Simulation summary

Formula	Symmetry	System	Theory	Remark	Result	measured
lithium barium phosphide (LiBaP)	No. 194	-	r2SCAN+rVV10	-	field gradient Vzz (Li) 0.38 ×10²¹ V/m²; field gradient's asymmetry (Li) 0.00; quadrupole coupling size (Li) 0.368 MHz; highest NQR line (Li) 0.184 MHz; field gradient Vzz (Ba) -4.58 ×10²¹ V/m²; field gradient's asymmetry (Ba) 0.00	-
BaAu2O4	I41/a	-	r2SCAN meta-GGA	-	energy of formation -1.2 eV/atom	-
HfAuZn11	C2/m	-	r2SCAN meta-GGA	metallic, and in good metals electrons carry most of the heat	bulk over shear modulus 1.97; longitudinal sound speed 4.50 km/s; transverse sound speed 2.47 km/s; mean sound speed 2.76 km/s; Debye temperature 334 K; minimum lattice thermal conductivity 0.87 W/(m K)	-
sodium nickel chloride (NaNiCl4)	No. 2	-	r2SCAN+U+rVV10	-	energy above hull 132 meV/atom; density 2.85 g/cm³	-
barium titanium oxide (BaTi4O9)	No. 59	-	HSE06 hybrid DFT	-	electronic permittivity 4.73	-
HfPtSn intermetallic	No. 216	-	optB88-vdW	-	volume 22 Å³/atom	volume = 20.94 Å³/atom (diffraction)
NbCo4Cu intermetallic	No. 216	-	r2SCAN meta-GGA	-	absorption of a small sphere in water (400 to 700 nm) 11 μm²/μm³; absorption of a small sphere in water (700 to 1350 nm) 3.7 μm²/μm³	-
strontium aluminum silicide (SrAlSi)	No. 63	lattice fixed to that of CaAlSi	r2SCAN meta-GGA	-	calculated band gap 0.0 eV	unstrained SrAlSi (phase not stated): band gap = 0 eV (a metal, no gap)